DFT results

Q: What does r2SCAN give for a (20-1)-oriented MnIr2 surface (Cm) (terminated by 3 Ir over Mn2Ir)?
A: The work function φ is 5.44 eV.

Q: What does r2SCAN give for OsB2 (P63/mmc)?
A: The shear modulus is 199 GPa, the Young's modulus is 499 GPa, the Poisson ratio (ν) is 0.25, the mass density is 13 g/cc, the bulk modulus B is 321 GPa and the universal anisotropy index A^U is 0.42.
In experiments on OsB2 (Pmmn), the Young's modulus is 410 GPa (polycrystal, nanoindentation), the density is 12.828 g/cm³ (X-ray) and the bulk modulus is 343 GPa (equation of state).

Task: estimate the r2SCAN+rVV10 result for CaO(100) [Fm-3m] grown on MgSb2O6(001) [P4_2/mnm], lattice match 2.
Answer: work per unit area to separate the interface into two free surfaces 1.78 J m⁻², shortest nearest-neighbor distance across the interface 2.13 angstrom and interface dipole Δ -3.44 eV

Q: What does PBE0 give for RuIn3 (P4_2/mnm)?
A: The theoretical VBM–CBM gap is 1.13 eV.

Task: estimate the r2SCAN result for La2RhAu3Ga4 (P-4m2).
Answer: Re(ε) at 633 nm -3.7 and imaginary relative permittivity (2nk) at 633 nm 18

Q: What does r2SCAN with HSE06 band edges give for Cl_F in RhF3 (R-3c)?
A: The donor level (1+/0) below E_c is 3.07 eV.

Task: estimate the r2SCAN with spin–orbit coupling result for electron transport in SrTeO4 (Pbcn).
Answer: peak relaxation-time-normalized power factor at 300 K 3.0 ×10¹⁰ W/(m K² s), peak relaxation-time-normalized power factor at 600 K 8.2 ×10¹⁰ W/(m K² s) and peak relaxation-time-normalized power factor at 900 K 14 ×10¹⁰ W/(m K² s)

Task: estimate the HSE06 with spin–orbit coupling result for HgP2 (Pna2_1).
Answer: a-axis electrical conductivity per relaxation time σ/τ of the undoped material at 900 K 8e-05 ×10¹⁸ per Ω m s, σ_bb/τ at zero doping and T = 900 K 8.3e-05 ×10¹⁸ per Ω m s and c-axis electrical conductivity per relaxation time σ/τ of the undoped material at 900 K 9.8e-05 ×10¹⁸ per Ω m s